Crystal & Space group & System & Functional & Remark & Result & measured \\
\hline
BaNiO3-type BaSe3Ti & - & - & r²SCAN, from the Fermi surface & - & mean plasma frequency 1.18 eV & - \\
Bi3GeSbTe7 & #156 & external pressure of 1 GPa & HSE06 & doubtful: the step to a band edge, which was taken from another method's bands, may not hold here & calculated smallest direct gap 0.534 eV & - \\
hexagonal B2Re & - & external pressure of 16 GPa & PET-MAD-S 1.6 (machine-learned potential) & - & volume 8.6 Å³ per atom & B2Re (P63/mmc) at ambient pressure: volume 9.08 Å³/atom (diffraction) \\
HgNbTe2 & #187 & - & r²SCAN+rVV10 & - & formation energy -0.37 eV per atom & - \\